[r2SCAN] Rb2NiS2 (Immm): r2SCAN-calculated ε_inf = 5.14
[r2SCAN] Li₂Si₄O₉ (R3): theoretical density = 2.14 g/cm^3, energy above the lowest-energy combination of other phases = 44 meV/atom, cohesive energy (E_coh) = 6.02 eV/atom
[LDA] ilmenite NaSbO₃ (R3̄), neutral antimony monovacancy, 40 atoms per supercell, pure elements as reference (remark: doubtful: it includes the strain energy of another functional's geometry): defect formation enthalpy ΔHf = 12.9 eV
[r2SCAN] TiW3Al2C2 (P3m1): volume = 13 A^3/atom
[PBE] β-Cr₂N: enthalpy of formation = -0.4 eV/atom; vs expt.: formation enthalpy = -30 kcal/mol (298.15 K)
[r²SCAN+rVV10] YBiTe (P4/nmm): enthalpy of formation = -1.2 eV/atom
[r²SCAN+U+rVV10] MnSbF8 (P21) (remark: the magnetic order is undecided): largest local moment = 3.16 μB, saturation magnetization = 0.32 T, ferromagnetic stabilization energy relative to the lowest competing magnetic order = 0.0 meV per magnetic atom
[PBE] cadmoselite (CdSe), under 1 GPa: hole eff. mass (directional harmonic avg.) = 0.177 m_0; vs expt.: CdSe (P63mc) at ambient pressure: hole mass = 0.6 m_e (density-of-states)
[r2SCAN] Rb2AgI3 (P-62m): enthalpy of formation = -1.2 eV/atom
[PBEsol] NaCl-type CaS, (111)-plane biaxial strain: +1.6%: volume = 23 A^3/atom; vs expt.: unstrained CaS (Fm-3m): volume = 23.03 Å³/atom (diffraction)
[PBE] LaN₂ (P4₂/mnm): net spin moment = 0.0 μB/atom
[PET-OMat-S+D3(BJ) (machine-learned potential)] CdI2-type SnSe₂, atomically thin sheet, number of layers: 4: cleaving energy = 0.4 J m⁻²
[PBEsol] SbFeO₂F₂ (C2/c): max. atomic spin moment ms = 3.720 μB
[LDA] half-Heusler HfNiSn, (001)-plane biaxial strain: +3.6%: theoretical Eg^dir = 0.906 eV
[HSEsol] KAu3S2 (P63/mmc): enthalpy of formation = -0.4 eV/atom
[PBE] MgAg₂Ga (Fm3̄m): enthalpy of formation = -0.2 eV/atom